[r2SCAN+U] pyrochlore Lu2V2O7 (space group Fd-3m, no. 227): maximum local magnetic moment = 0.84 μ_B, magnetisation μ0M = 0.19 T, E(lowest non-FM order) − E(FM) = 7.8 meV per magnetic atom; vs measured: ordered moment 0.95 μB (powder, for V, 5 K, SQUID saturation moment per V), net moment 0.176 μB/atom (at 5 K, by magnetisation measurements, on a polycrystal)
[DFT (PBE)] CdS (space group P63mc, no. 186), fixed CdSe cell: computed VBM–CBM gap = 0.75 eV; vs measured: unstrained CdS (P63mc): band gap 2.42 eV
[r2SCAN+rVV10] Zr3Pb2C2 (space group R-3m, no. 166), (0001)-oriented surface: surface energy γ = 0.47 J/m²
[hybrid DFT (HSE06)] Cs2RbYCl6 (space group Fm-3m, no. 225): computed VBM–CBM gap = 6.42 eV
[optB88-vdW] W2SSe3 (space group C2/m), sheet, 1 layer: cleaving energy = 0.40 J/m²
[DFT (r2SCAN)] CeRu5Al4 (space group R-3m, no. 166): density = 8.65 g cm⁻³, energy relative to competing phases = 22 meV atom⁻¹, DOS at the Fermi level = 0.41 per eV per atom
[DFT-LDA] In2SeS (space group R3m, no. 160) (remark: without LO-TO splitting): highest Γ-point phonon frequency = 273 cm-1
[r2SCAN+rVV10] Na2RaCdAs2 (space group Pmc21, no. 26): formation energy per atom = -0.74 eV/atom